DFT results

Q: What does r2SCAN give for HfPdPtAu (space group I-4m2)?
A: The electrical resistivity at 300 K is 8.5 uOhm cm.

Q: What does derived from AMSET without the carriers' screening of phonons (r2SCAN's bands fitted to HSE06's, with spin-orbit coupling), and from the phonons' Boltzmann equation (r2SCAN+rVV10) give for AlSe (space group P63/mmc)?
A: The peak n-type ZT at 600 K with the lattice thermal conductivity scaled from 300 K is 0.1.

Q: What does r2SCAN+rVV10 shifted to the HSE06 gap give for Na3Ba3Bi2As (space group P-62m)?
A: The computed absorption edge offset above E_g is 0.36 eV, the direct absorption onset at α = 10 μm⁻¹ is 1.76 eV, the direct-transition absorption coefficient α(589 nm) is 19 per μm and the photovoltaic efficiency limit of a 0.5 μm film from direct optical transitions is 20.9 %.

Task: estimate the HSE06+SOC result for the junction between Hg0.1875Cd0.75Mg0.0625Te and Zn0.3125Hg0.6875Te, pseudomorphic on CdTe(001).
Answer: CBO (second layer − the first layer) -0.497 eV, VBO (first layer − the second layer) -0.336 eV, computed band gap of the first layer 1.009 eV and computed band gap of the second layer 0.176 eV

Task: estimate the r2SCAN result for Li2HgSiSe3Te (space group Cm).
Answer: E_f -0.76 eV/atom

Task: estimate the r2SCAN result for Ca3Ir2Ge4 (space group C2/m).
Answer: worst-axis ρ_0λ 32.9 ×10⁻¹⁶ Ω m²

Q: What does r2SCAN+U give for Rb3Cr(OH)6 (space group R-3c)?
A: The computed E_g is 3.14 eV.

Q: What does GW (G₀W₀@r2SCAN) give for In7P3As4 (space group Imm2)?
A: The computed largest eigenvalue gap in the neighborhood of the Fermi level is 0.683 eV and the computed HOMO-LUMO gap is 0.683 eV.

Q: What does a hybrid's calculation of manganese's light (HSE06 ΔSCF on r2SCAN+U's structure, scaled to measurement) give for ZnGeTeO6 (space group P312)?
A: The Mn²⁺ emission energy is 2.1 eV.

Task: estimate the r2SCAN+rVV10 result for spinel Lu2CdSe4 (300 K).
Answer: median heat-carrier MFP 120 nm, median group velocity of heat-carrying phonons 1.8 km s⁻¹ and median lifetime of heat-carrying phonons 59 ps

Q: What does PET-OMat-S (machine-learned potential) give for Ti8Si5C (space group I-4)?
A: The isotropic shear modulus μ (Hill approximation) is 73.25 GPa, the VRH-averaged elastic modulus E is 185.7 GPa, the elastic tensor component C11 is 301.1 GPa, the elastic tensor component C12 is 66.69 GPa, the elastic tensor component C13 is 58.41 GPa and the elastic tensor component C33 is 238.3 GPa.

Task: estimate the HSE06 result for AgPbSF (space group P4/nmm).
Answer: computed minimum direct band gap 2.63 eV, computed band gap including spin-orbit coupling 2.00 eV and computed minimum vertical band gap in the presence of SOC 2.42 eV

Q: What does r2SCAN give for Zr2Rh5Si (space group Pbam)?
A: The reflectance at a wavelength of 450 nm is 53 %, the reflectance at a wavelength of 550 nm is 54 %, the reflectance at a wavelength of 633 nm is 54 % and the reflectance at a wavelength of 650 nm is 54 %.

Q: What does GAM give for FrAgS (space group Cmcm)?
A: The relative permittivity ε_r (electronic contribution, averaged over directions) is 4.018 and the polarization-averaged long-wavelength refractive index is 2.005.

Task: estimate the HSE06 result for Fe2(SeO3)3·H2O (space group P21/c).
Answer: computed E_g 3.60 eV

Task: estimate the rev-vdW-DF2 result for TiPt2SSe5 (space group P3m1).
Answer: E_f -0.63 eV/atom

Q: What does r2SCAN give for BiAu3O6 (space group C2/m)?
A: The frequency of the highest polar LO mode is 703 cm⁻¹.

Q: What does r2SCAN give for the (001) face of BaNiS2 (space group P4/nmm) (S termination above Ba)?
A: The surface energy per unit area is 0.33 J m⁻².

Q: What does r2SCAN+rVV10 give for Rb3As2Br9 (space group P-3m1)?
A: The E_f is -1.18 eV/atom.

When KBiSe2 (R-3m) is measured, the band gap is 1.09 eV (powder, diffuse reflectance).
Q: What does G₀W₀@PBE give for KBiSe2 (space group R-3m) (after r2SCAN+rVV10 structural relaxation)?
A: The computed E_g is 1.82 eV.

Q: What does r2SCAN give for the (001) face of weberite strontium pyroantimonate (half a plane of O termination above half a plane of Sr2Sb2, half a plane of O and O)?
A: The position of filled surface states above the valence band edge is 1.36 eV, the unoccupied surface-state position below the conduction band edge is 0.28 eV and the mean of the two principal surface stresses (tension positive) is 0.1 N/m.

Task: estimate the HSE06 result for CsScPuBr6 (space group C2).
Answer: computed minimum direct band gap 0.90 eV

Q: What does r2SCAN give for Ta3Ir (space group Pm-3n)?
A: The average volume of tantalum atoms by Bader partitioning is 14.9 Å3 and the average volume of iridium atoms by Bader partitioning is 23.2 Å3.

Task: estimate the HISS+SOC result for a sheet of BiNO4 (space group Aem2) (1 layer).
Answer: computed E_g (direct) 4.556 eV

Task: estimate the r2SCAN result for V2Mo2Al (space group C2/m).
Answer: average volume of vanadium atoms by Bader partitioning 12.3 Å3, average volume of molybdenum atoms by Bader partitioning 17.5 Å3 and average volume of aluminum atoms by Bader partitioning 13.4 Å3

Task: estimate the r2SCAN+SOC result for SrVOSe2 (space group C2/m).
Answer: spin magnetization 0.13 T

Task: estimate the r2SCAN+rVV10 result for ZnAl2TiS6 (space group Imma) (without spin polarization).
Answer: crystallographic density D_x 3.22 g/cc and cohesive energy per atom 4.53 eV/atom

Task: estimate the r2SCAN result for NbMn2Al5 (space group I4/mmm).
Answer: Mn quadrupolar coupling magnitude 32.9 MHz and highest Mn NQR frequency 9.87 MHz

Q: What does r2SCAN give for Sr3Zn2Ga9 (space group Immm)?
A: The spectral width of the indefinite-permittivity range is 0.00 eV and the mean interband ε″ (800–2500 nm) is 43.

Q: What does PBEsol give for a neutral La vacancy in La2Ni4GeSi3 (space group P-4m2) (30-atom cell, from the pure elements)?
A: The ΔE_f is 4.70 eV.

Task: estimate the LDA result for PbGe3 (space group R3m).
Answer: computed E_g 0.00 eV

Q: What does r2SCAN+rVV10 give for vanadium oxytrifluoride (space group Pc) (300 K)?
A: The a-axis lattice thermal conductivity is 1.1 W/(m·K), the κ_L along b is 1.6 W/(m·K) and the LTC along the c-axis is 2.2 W/(m·K).